Calculated properties

[r²SCAN] Bi2NiOsO8 (space group #2), 189Os Mössbauer effect: isomer shift against a source of ¹⁸⁹Ir (Os) = -2.07 mm/s
[r²SCAN] Li4Ba6Sr6Ag2Sc6Hf3O24Te6 (space group #71): formation energy = -2.98 eV/atom
[HSE] wurtzite ZnO (space group P63mc), Si on Zn's site next to Sn on Zn's site: metastable transition level above valence band (+3/+2) = 1.25 eV, metastable transition level below conduction band (+3/+2) = 1.28 eV
[r²SCAN] SrNiZr2N4 (space group Cmcm): log moment slope with log volume = 0.63, hydrostatic bulk modulus = 174 GPa
[GGA-PBEsol] CaMgSe2 (space group #123): lowest optical phonon at the zone centre (negative if imaginary) = 72.22 cm⁻¹
[r2SCAN+rVV10] Cs3Ce2AcTe6 (space group C2/m): field gradient Vzz (Ac) = 7.22 ×10²¹ V/m², field gradient's asymmetry (Ac) = 0.06
[HSE] Ca6N2Se3 (space group #167): electronic permittivity = 5.19, refractive index = 2.28, birefringence = 0.028, reflectance below the gap = 0.152, electronic polarisability = 33.4 Å³ per formula unit
[r²SCAN] Sc2ZrCo9 (space group #166): site moments (Sc) = -0.40 μB, site moments (Zr) = -0.46 μB
[r²SCAN] MgTi2MnIr2Al2 (space group #115): mean spins with what they induce (Mn) = 4.26 μB
[r²SCAN] Sr2Pd6Bi (space group #12): absorption of a small sphere in water (400 to 700 nm) = 23 μm²/μm³, absorption of a small sphere in water (700 to 1350 nm) = 6.4 μm²/μm³
[r2SCAN+rVV10] Y2C(0001) grown on Ru(0001): work of separation = 3.66 J/m², shortest distance across = 2.81 Å, contact potential = -1.09 eV
[r2SCAN+rVV10] I4/mmm MoSi2(001) on P2/c InNbO4(010): shortest distance across = 1.70 Å, interface dipole = 0.847 eV
[DFT-LDA] LaScInN3 (space group #44) (remark: doubtful: the gap is so narrow that the bands may be inverted): hole mass (harmonic mean over directions) = 0.625 m_e
[r²SCAN] CaGaSi (space group #194): unscreened plasma energy of free electrons = 3.56 eV, least unscreened plasma energy over polarisations = 3.36 eV, lowest plasmon = 13.98 eV, sunlight absorbed by an opaque piece = 55 %, daylight through a 10 nm film = 31 %, width of hyperbolic range = 0.00 eV
[r2SCAN+U] Cu3Mn2F12·12H2O (space group #2): volume = 8.5 Å³/atom [measured: volume = 8.80 Å³/atom (diffraction)]
[HSE] MoCu2 (space group #139): lowest optical phonon at the zone centre (negative if imaginary) = 150.7 cm⁻¹
[r²SCAN] BaP (space group #189): volume = 33.6 Å³/atom
[r2SCAN+rVV10 with dielectric-dependent hybrid r2SCAN band edges] CuAlTe2(103)/CuGaTe2(103) junction, fit 2 (remark: not checked against measurements): valence offset (film less substrate) = -0.33 eV, conduction offset (film less substrate) = 0.77 eV
[r2SCAN+rVV10] RbCuHgCl4 (space group #11): electrons per atom (filled shells, Cl 3p) = 5.6, band centre from the valence band top (filled shells, Cl 3p) = -2.65 eV
[r²SCAN] Ba2Fe2OSe2F2 (space group #139): bulk modulus = 69 GPa
[r²SCAN] BaLaNi2Ge4 (space group #38): elastic constant (C11) = 153 GPa, elastic constant (C12) = 47.1 GPa, elastic constant (C13) = 62.1 GPa, elastic constant (C22) = 124 GPa, elastic constant (C23) = 58.8 GPa, elastic constant (C33) = 127 GPa
[r2SCAN+rVV10 and r2SCAN] Rb2S3 (space group Cmc21) (remark: signs depend on the cell's orientation): piezoelectric strain coefficient (d15) = -0.7 pC/N, piezoelectric strain coefficient (d24) = -4.4 pC/N, piezoelectric strain coefficient (d31) = 8.9 pC/N, piezoelectric strain coefficient (d32) = -4.7 pC/N, piezoelectric strain coefficient (d33) = -3.4 pC/N
[r2SCAN+DMFT at 600 K with no U on the anions] Sc4TiN5 (space group #87), double counting: following, bands: r2scan, kelvin: 600, wavelength: 5000: paramagnet's gap in DMFT's optics = 0.0 eV, reflectance at 5000 nm by DMFT = 94 %, absorption coefficient at 5000 nm by DMFT = 40.7 per μm, weight of the conductivity under 0.5 eV by DMFT, as a share of the bands' = 102 %, solar absorptance of a flat surface by DMFT = 60.3 %, daylight transmittance of a metal's 10 nm film by DMFT = 74 %
[r2SCAN+U+rVV10] K2LiTiBr6 (space group #14): mean Bader charge (K) = 0.85 e, mean Bader charge (Li) = 0.92 e, mean Bader charge (Ti) = 1.82 e, mean Bader charge (Br) = -0.74 e
[r²SCAN] V6CrSn (space group #200): plasma frequency = 2.57 eV, rms Fermi velocity = 2.79 ×10⁵ m/s, resistivity times mean free path = 22.1 ×10⁻¹⁶ Ω m², spin polarisation of current = -44 %
[r2SCAN+rVV10] C10H7BrClNO (space group #2): shear modulus = 6.1 GPa, Young's modulus = 15.5 GPa, Poisson ratio = 0.28, density = 1.91 g/cm³, hydrostatic bulk modulus = 11.4 GPa, universal anisotropy index = 4.3
[r²SCAN] Ba5Ca4 (space group #139): field gradient Vzz (Ca) = -0.83 ×10²¹ V/m², field gradient's asymmetry (Ca) = 0.47, quadrupole coupling size (Ca) = 0.820 MHz, highest NQR line (Ca) = 0.172 MHz
[GGA-PBEsol] SrAlN (space group #129): lowest optical phonon at the zone centre (negative if imaginary) = 98.93 cm⁻¹
[r²SCAN] F in Cu at 800 K: free energy of segregation to grain boundaries = -0.884 eV, segregation energy at the deepest site = -1.23 eV, volume added per dissolved atom = 0.606 Å³
[r2SCAN+rVV10] Sr2NiPt (space group R3m): layer thickness between outermost nuclei = 3.85 Å, layer strain when freed = 1.2 %, layer spacing in the crystal = 7.87 Å, shortest contact between layers = 4.59 Å
[MEAM (force field)] WNi4 (space group I4/m), +2.4% uniaxial strain along [110], other dimensions held: lowest optical phonon at the zone centre (negative if imaginary) = 177.9 cm⁻¹
[HSE06+BSE] ScO2 (space group #12), (001) biaxial strain, ε_∥ = +2.4%, ε_⊥ = 0: binding energy of the lowest direct exciton = 0.858 eV, energy of the lowest bright exciton = 4.423 eV, refractive index at 589 nm with excitons = 2.210